DFT results

With GGA-PBEsol, we obtain for AlB2-type zirconium diboride (ZrB2) (at p = 7.5 GPa) a softest optical mode frequency at q = 0 (negative if unstable) of 479.9 cm⁻¹, an α_V/3 (300 K) of 4.054 ×10⁻⁶ K⁻¹, a CTE perpendicular to c at 300 K of 3.477 ×10⁻⁶ K⁻¹, a linear thermal expansion coefficient parallel to the c axis at 300 K of 5.209 ×10⁻⁶ K⁻¹, a Grüneisen constant γ at 300 K of 1.291 and a heat capacity C_p at 300 K of 46.83 J/(mol K). When ZrB2 (P6/mmm) at ambient pressure is measured, the linear thermal expansion coefficient is 5.9 10⁻⁶/K (300 to 1300 K), the linear thermal expansion coefficient is 5.9 10⁻⁶/K (along c, 300 K, high-temperature X-ray powder diffraction) and the heat capacity is 48.24 J/(mol K) (298.15 K, adiabatic calorimetry). When ZrB2 (hexagonal, P6/mmm) at ambient pressure is measured, the linear thermal expansion coefficient is 6.8 10⁻⁶/K (in the basal plane, 298 to 1273 K).